With r2SCAN, from the Fermi surface, we obtain for monoclinic Pt$_5$Ge (space group #12) an average plasma frequency of 4.66 eV.

With revTPSS, we obtain for W (space group Pm-3n) a mean atomic volume of 16 Å3/atom. In the lab, W (Pm-3n) shows a volume of 16.42 Å³/atom (diffraction).

Calculations on hexagonal CsAgBrF (space group #186) with r2SCAN+rVV10 yield a density-of-states mass of conduction electrons of 0.39 m₀, an effective density of states at the conduction band edge at 300 K of 6.2e+18 cm⁻³, an energy offset of the second conduction band from the first of 0.36 eV, an effective mass (holes) of 1.4 m₀, an effective hole mass for density of states calculations of 3.6 m₀ and an effective valence band density of states (300 K) of 1.7e+20 cm⁻³.

Calculations on Sc2SiO5 (space group P-1) (temperature: 300) with Boltzmann equation in r2SCAN yield an isotropic average of the lattice thermal conductivity at 300 K at the r2SCAN level of 6.52 W m⁻¹ K⁻¹, a minimum principal component of κ$_{ph}$(300 K) from the BTE at the r²SCAN level of 5.65 W m⁻¹ K⁻¹, a lattice thermal conductivity anisotropy ratio κ$_{max}$/κ$_{min}$ at 300 K (BTE, r2SCAN) of 1.37, a ⟨Γ/ω⟩ (phonon BTE, r2SCAN, 300 K) of 1.53 % and a ratio of coherence conductivity κ$_c$ to total lattice thermal conductivity κ$_L$ at 300 K (BTE with the r2SCAN functional) of 9.84 %. When Sc2SiO5 (C2/c) is measured, the thermal conductivity is 2.41 W/(m K) (polycrystal, 295 K, hot disk).

With DFT-r2SCAN, we obtain for monoclinic CaY$_3$Mg$_6$ (space group #11) a spontaneous magnetization of 0.031 T and a Fermi-level spin polarization of 3 %.

Calculations on tetragonal TiIrRuGe (space group #119) with DFT-r2SCAN yield a density of states N(E) averaged over approximately E$_F$ ± 0.2 eV of 0.291 states/eV per atom and a mean magnitude of the group velocity on the Fermi surface of 6.175 10⁵ m/s.

Calculations on Rb3KOs2O8 (space group P-3m1) with r2SCAN shifted to the HSE06 gap yield a calculated E$_{onset}$ − E$_g$ of 0.05 eV, a direct absorption edge (α = 10 μm⁻¹) of 2.72 eV, an absorption coefficient at 589 nm from direct transitions of 0.00 per μm and a maximum theoretical PV efficiency for a 0.5-micrometer-thick absorber (direct absorption only) of 8.5 %.

Calculations on Zr3Fe (space group C2/m) with DFT-r2SCAN yield a shear modulus of elasticity of 35.1 GPa, a Young modulus of 94.1 GPa, a Poisson ratio (ν) of 0.34, a crystallographic density D$_x$ of 6.77 g cm⁻³, a bulk modulus of 99.0 GPa and a universal anisotropy factor A$_U$ of 0.21.

With rVV10, we obtain for a sheet of trigonal Li$_2$TeCl$_6$ (space group #162) (1-layer slab) a m$_h$* (harmonic average over directions) of 2.370 m₀.

Calculations on a Tl vacancy (V$_\text{Tl}$) in orthorhombic TlCuThSe$_3$ (space group #63) with DFT-HSE06 yield a (0/-) thermodynamic transition level above the valence band edge of 0.03 eV and a (0/-) thermodynamic transition level below the conduction band edge of 2.23 eV.

With vdW-DF3-opt2, we obtain for the (10$\bar{1}$0) face of Nb$_2$Ni$_3$Si Laves phase (4.2 Å thick) a density of states N(E) averaged over approximately E$_F$ ± 0.2 eV of 1.372 states/eV per atom.

Calculations on Sc3Ga2Al2N7 (space group R3m) with DFT-PBEsol yield an electron effective mass m* of 0.38 m₀.

Calculations on monoclinic SrCuCrS$_3$ (space group #11) with DFT-r2SCAN yield a phonon cut-off frequency ν$_{max}$ of 338 cm⁻¹, a highest longitudinal-optic mode frequency at the Brillouin zone centre of 332 cm⁻¹, a first moment of the normalized phonon density of states of 199 cm⁻¹, a Θ$_D$ from the first moment of the phonon DOS of 382 K, a widest gap in the phonon density of states of 0 cm⁻¹ and an E$_{ZPE}$ of 37.0 meV atom⁻¹.

With DFT-r2SCAN, we obtain for a-Al$_2$O$_3$ with a LuPb metal gate (remark: a learned potential made the glass) an electrode work function (WF) after interface cleavage of 3.31 eV and an unrelaxed interfacial separation energy per unit area of 1.90 J/m2.

Calculations on O vacancy in InGa3O6 (space group Cm) (site 2a at 0.31 0 0.41) with DFT-HSE06 (remark: further charges may be stable; The perfect crystal gains by a distortion that a defect or a carrier set off in another calculation, so it is probably unstable at 0 K, and these numbers are for the undistorted form) yield a (2+/0) thermodynamic transition level above the valence band edge of 3.01 eV and a (2+/0) thermodynamic transition level below the conduction band edge of 0.34 eV.

With DFT-r2SCAN, we obtain for tetragonal ScTiSn (space group #139) a heat of formation of -0.6 eV/atom.

With r2SCAN+rVV10, we obtain for orthorhombic Ba$_2$BiSb$_2$ (space group #71) a free-carrier plasma energy without interband screening of 3.69 eV, a minimum unscreened plasma energy over polarizations of 0.94 eV, a position of the lowest plasmon resonance of 10.49 eV, an α$_s$ (opaque sample) of 54 %, a daylight transmittance of a 10 nm film of 36 % and a hyperbolic window width of 0.39 eV.

Calculations on the (100) face of tetragonal SrCa$_2$Pd$_2$ (space group #127) (3.9 Å thick) with DFT-r2SCAN yield a work function φ of 2.4 eV.

Calculations on monoclinic MgAl$_4$O$_7$ (space group #15) with diffusion Monte Carlo on cohesion (with LDA's fixed nodes) yield an atomisation energy per atom calculated with diffusion QMC of 6.21 eV/atom.

Calculations on triclinic In$_4$Ga (space group #2) with DFT-HSE06 yield a heat of formation of 0.0 eV/atom.

Calculations on a Zr-for-Sc substitution (Zr$_\text{Sc}$) in zircon-type ScVO$_4$ (at the chemical potential limit most favorable to the defect) with r2SCAN with HSE06 band edges (remark: further charges may be stable) yield a ΔE$_f$(q = +1) with the Fermi energy at the VBM of -3.13 eV.

Calculations on orthorhombic TaRhCu (space group #62) with DFT-r2SCAN yield a heat of formation of -0.4 eV/atom.

Calculations on monoclinic Co(H$_2$PO$_4$)$_2$·2H$_2$O (space group #14) with DFT-HSE06 yield a calculated VBM–CBM gap of 5.1 eV.

Calculations on ZnZrF6 (space group P-31c) (on the lattice of ZnTiF6) with HSE06+BSE yield a binding energy of the first direct exciton of 1.991 eV, an optical gap (lowest bright exciton) of 6.381 eV and a n(589 nm) with excitonic effects of 1.607.

Calculations on BaSb$_2$O$_6$ (11$\bar{2}$0) (P$\bar{3}$1m)/SrAgP (10$\bar{1}$2) (P6$_3$/mmc) with r2SCAN+rVV10 yield a work of separation W$_{sep}$ of 1.58 J/m2, a d$_{min}$ (film–substrate) of 1.64 Å and an interface dipole of 1.33 eV.

With DFT-r2SCAN, we obtain for monoclinic HfSnSi$_2$O$_7$ (space group #5) a maximum squared thickness-shear coupling factor of 19.6 %, a maximum e$_{31}$,f of 3.43 C/m2 and an energy-harvesting figure of merit FOM_max of 20.0 GPa.

With PET-OMAD-S (machine-learned potential), we obtain for rhombohedral In$_4$BP$_5$ (space group #160) a heat of formation of 0.0 eV/atom.

Calculations on hexagonal ZnTi$_4$N$_3$ (space group #194) with DFT-r2SCAN yield a crystallographic density D$_x$ of 5.53 g cm⁻³, an E$_{compound}$ − E$_{competing}$ phases of 26 meV atom⁻¹, a cohesive energy of 5.86 eV/atom and a density of states at the Fermi level of 0.53 per eV per atom.

With DFT-r2SCAN, we obtain for the (110) face of monoclinic SrAlSiN$_3$ (space group #9) (remark: may be polar) a surface energy σ of 1.6 J/m2.

Calculations on monoclinic Ca$_2$Pb$_3$O$_8$ (space group #12) (under an applied pressure of 15 GPa) with DFT-HSE06 yield a calculated smallest direct gap of 3.091 eV.

Calculations on rhombohedral UMo$_6$S$_8$ (space group #148) with DFT-r2SCAN yield a number of electrons in occupied 6d states per U atom of 2.0, a number of electrons in occupied 5f states per U atom of 3.1, an occupied U 5f band center relative to the Fermi level of -0.41 eV, a number of electrons in occupied 4d states per Mo atom of 5.2, an occupied Mo 4d band center relative to the Fermi level of -2.67 eV and a number of electrons in occupied 3p states per S atom of 4.5.

Calculations on MnNbO4 (space group C2/m) with r2SCAN+U shifted to the HSE06 gap yield a refractive index approximately perpendicular to (001) at a wavelength of 589 nm of 2.13, a n(589 nm) at 4° from the a axis of 2.23 and a b-axis refractive index at 589 nm of 2.47.